DFT results

β-BeO, +3% biaxial strain in (100), no Poisson relaxation
functional: HSE06+BSE
binding energy of the lowest direct exciton: 0.662 eV
energy of the lowest bright exciton: 7.946 eV
onset of strong absorption (10 per μm): 7.782 eV
reflectance at 589 nm: 7.636 %
refractive index at 589 nm: 1.764
refractive index at 193 nm: 2.005
experiment: unstrained BeO (hexagonal, P63mc): refractive index 1.719 (293 K); unstrained BeO (wurtzite, P63mc): exciton binding energy 175 meV

Ga/ZnS(110) Schottky junction
functional: r2SCAN with HSE06 band edges
remark: this method failed a lab check: a barrier's change between two contacts on one III–V crystal; this method failed a lab check: a barrier's change between two nitrides or other such compounds on Si or Ge
electron barrier: 1.00 eV
hole barrier: 2.36 eV

Zr₂TaNbN₄ in P3m1, neutral boron interstitial defect (Bᵢ), 32-atom cell, chemical potentials of the pure elements
functional: PBEsol
defect formation energy: 4.2 eV

KCoSbF₆ in P3
functional: r2SCAN+U
effective density of valence states at 300 K: 4.3e+20 per cm³
distance to the next valence band of its spin: 0.24 eV
distance to the valence top of the other spin: 0.38 eV

Sr₅Cd in P4/mmm
functional: HSE06
volume: 49 Å³/atom

LiSbTeO6 in P-31c
functional: r2SCAN + spin-orbit coupling
r2SCAN gap with the coupling: 3.18 eV

MgFe4Pt5 in P4/mmm
functional: r²SCAN
net moment: 1.4 μB/atom

Y₂SiP in Cmcm
functional: r²SCAN
mean Bader charge (Y): 1.70 e
mean Bader charge (Si): -1.42 e
mean Bader charge (P): -1.98 e

BaC₂S₂O₆F₆ in C2/c
functional: HSE06
calculated layer band gap: 8.36 eV

VPt6Sb in P4/mmm
functional: r2SCAN + spin-orbit coupling
magnetic anisotropy constant: 3.48 MJ/m³
magnetic anisotropy energy: 2.7 meV per magnetic atom
spin magnetisation: 0.19 T

TlLu(CO₃)₂ in C2/c
functional: r²SCAN
electron mass (at 12° from the normal to the ab plane): 1.1 m_e
electron mass (along b): 1.1 m_e
electron mass (at 12° from a): 1.6 m_e

La3Mg2Ag in Cmmm
functional: r²SCAN
interband ε2 (3 eV): 8.5
interband ε2 (5 eV): 4.0

CoAg₇ in I4/mmm, keeping the CoPd₇ lattice
functional: PBEsol+DMFT
largest lasting moment of a d shell in the paramagnet: 1.728 μB
largest instantaneous moment of a d shell: 1.882 μB

RbSrIrCl₆ in P312
functional: r2SCAN+rVV10
electrons per atom (filled shells, Rb 4p): 6.0
band centre from the valence band top (filled shells, Rb 4p): -9.92 eV
electrons per atom (filled shells, Ir 5d): 7.4
band centre from the valence band top (filled shells, Ir 5d): -2.04 eV
electrons per atom (filled shells, Cl 3p): 5.5
band centre from the valence band top (filled shells, Cl 3p): -2.88 eV

MgAgAl in Pnma
functional: r²SCAN
interband ε2 (0.5 eV): 59
interband ε2 (0.75 eV): 61
interband ε2 (1 eV): 44
interband ε2 (1.25 eV): 31
interband ε2 (1.5 eV): 22
interband ε2 (2 eV): 23

KHf₂N₃ in P-3m1
functional: TASK
calculated band gap: 2.8 eV

C6H4F8N2P4 in P-1
functional: r2SCAN+rVV10
electron density of states mass: 3.1 m_e
effective density of conduction states at 300 K: 1.4e+20 per cm³
distance to the next conduction band: 0.13 eV
hole mass: 6.5 m_e
hole density of states mass: 8.0 m_e
effective density of valence states at 300 K: 5.7e+20 per cm³

SiSe₂(110) on a RbLuS₂(0001) substrate
functional: r2SCAN+rVV10 with HSE06 band edges
valence offset (film less substrate): -2.18 eV
conduction offset (film less substrate): -2.76 eV

IrRuNiSi₃ in Pm
functional: PBEsol
density of states within about 0.4 eV of the Fermi level: 0.417 states/eV per atom

Ge₃SeS₅ in P3m1, keeping the Pt₃SeS₅ lattice
functional: r2SCAN+D3(BJ)
density of states within about 0.2 eV of the Fermi level: 0.073 states/eV per atom

ordered GaAs₀.₇₅P₀.₂₅ in P-43m, phosphorus on the gallium site (P_Ga), in the growth regime where the defect forms most readily
functional: r2SCAN with HSE06 band edges
formation energy with Fermi level at valence band top (charge +2): 0.60 eV
formation energy with Fermi level at valence band top (charge +1): 1.29 eV
formation energy with Fermi level at valence band top (charge 0): 2.25 eV
formation energy with Fermi level at valence band top (charge -1): 3.85 eV
formation energy with Fermi level at valence band top (charge -2): 5.75 eV
formation energy with Fermi level at valence band top (charge -3): 7.60 eV

Cd₃Hg₂Zn₃S₈ in P3m1, -3% biaxial strain in (0001), no Poisson relaxation
functional: HSE06
lowest optical phonon at the zone centre (negative if imaginary): 16.46 cm⁻¹

CoNi₂Ir in Pmm2
functional: r²SCAN
plasma frequency: 5.18 eV
rms Fermi velocity: 3.30 ×10⁵ m/s
resistivity times mean free path: 7.86 ×10⁻¹⁶ Ω m²
lowest plasma frequency: 4.57 eV
highest plasma frequency: 5.84 eV
resistivity times mean free path along best axis: 6.28 ×10⁻¹⁶ Ω m²

AlB2-type MnB₂
functional: PBEsol
lattice constant a: 2.985 Å
lattice constant c: 2.880 Å
experiment: a = 3.005, c = 3.038 Å (diffraction)

RuIr2Zn9 in I4/mmm, (1112) surface
functional: the study of adsorption in HSE06 (starting from r2SCAN's structures)
adsorption energy of C by HSE06: 2.86 eV
adsorption energy of CH3 by HSE06: 0.83 eV
adsorption energy of C less that of CH3 by HSE06: 2.03 eV

TiTaN in P4/nmm
functional: r²SCAN
width of the hyperbolic range of photon energy: 0.00 eV
chroma C*: 14
lightness L*: 79.9
redness a*: 4
yellowness b*: 13
least plasma energy over polarisations: 2.70 eV

TaRhCoZn in F-43m, (110) surface, 6.4 Å film
functional: optPBE-vdW
calculated band gap: 0.0 eV

RbCuPdSe₅ in P2₁/m
functional: r2SCAN shifted to the HSE06 gap
refractive index at 589 nm (at 28° from a): 3.42
refractive index at 589 nm (at 40° from c): 4.19
refractive index at 589 nm (along b): 4.43

Fe₄Pt in I4/m, (110) facet, slab thickness = 9.2 Å
functional: r2SCAN+rVV10
remark: doubtful: it includes the strain energy of another functional's geometry
surface energy: 3.0 J/m2

Ba₃Ag₂In in Cmmm
functional: r²SCAN
permittivity at 633 nm (ε1): -1.1
permittivity at 633 nm (ε2): 7.8

Li₇TaO₆ in R3, substitutional chlorine impurity at the oxygen site (Cl_O), site multiplicity 9, Wyckoff letter b, coordinates 0.06, 0.35, 0.93
functional: r2SCAN with HSE06 band edges
remark: further charges may be stable
zero phonon line (hole capture at charge 0): 5.20 eV
relaxation energy (hole capture at charge 0): 1.14 eV
mean phonon energy (hole capture at charge 0): 83 meV
lower bound on the Huang Rhys factor (hole capture at charge 0): 13.7
emission peak if radiative (hole capture at charge 0): 4.07 eV

Ba₂SnS₃F₂ in Pnma, for T = 300 K
functional: r²SCAN
frequency below which heat is carried (50%): 37 cm-1
frequency below which heat is carried (90%): 92 cm-1